Calculated properties

According to DFT-PBEsol, LiBa (space group Pm$\bar{3}$m) has a bulk modulus B of 11 GPa. According to DFT (LDA), CdAlInSe4 (space group I-4) has a bulk modulus B of 39 GPa. According to DFT-PBEsol, ScAu (space group Pm-3m) has a bulk modulus B of 117 GPa. Experimentally, ZnSe (F-43m) has a bulk modulus of 62.4 GPa (zincblende). At the DFT-PBEsol level, ZnSe shows a bulk modulus B of 66 GPa. According to MACE-MPA-0 (machine-learned potential), TiTaCo8Cu2 (space group R3m) has a bulk modulus B of 208 GPa. At the DFT (r2SCAN) level, MgScSi (space group Pnma) shows a bulk modulus B of 80 GPa. In the lab, MgO (periclase, Fm-3m) shows a bulk modulus of 160 GPa (single crystal, 298 K, adiabatic). According to DFT (r2SCAN), MgO (spin polarisation off) has a bulk modulus B of 167 GPa. At the r2SCAN+rVV10 level, ordered Hg$_{0.75}$Cd$_{0.25}$Se (space group I$\bar{4}$2m) shows a bulk modulus B of 51 GPa. At the DFT (r2SCAN) level, ZrNiRu2B2 (space group Cmmm) shows a bulk modulus B of 256 GPa. At the r2SCAN+rVV10 level, rhombohedral AcCuO2 (space group R-3m, no. 166) shows a bulk modulus B of 101 GPa. According to DFT (r2SCAN), CaBe2Ge2-type Ir$_{2}$LaSi$_{2}$ has a bulk modulus B of 176 GPa. Experimentally, Hf (P63/mmc) has a bulk modulus of 108 GPa (298 K). According to DFT-PBEsol, Hf (space group P6/mmm) has a bulk modulus B of 113 GPa. According to DFT-PBEsol, α-BeSO$_{4}$ (biaxially strained by +1% in the (001) plane) has a bulk modulus B of 31 GPa. At the DFT (r2SCAN) level, BaCo6Ni6B6 (space group R-3m) shows a bulk modulus B of 192 GPa. Experimentally, GaSb (F-43m) has a bulk modulus of 56.2 GPa (300 K, from elastic constants). According to PET-OMAD-S (machine-learned potential), GaSb has a bulk modulus B of 48 GPa. According to PET-OMAD-S (machine-learned potential), TiBeSi (space group P6$_{3}$/mmc) has a bulk modulus B of 126 GPa.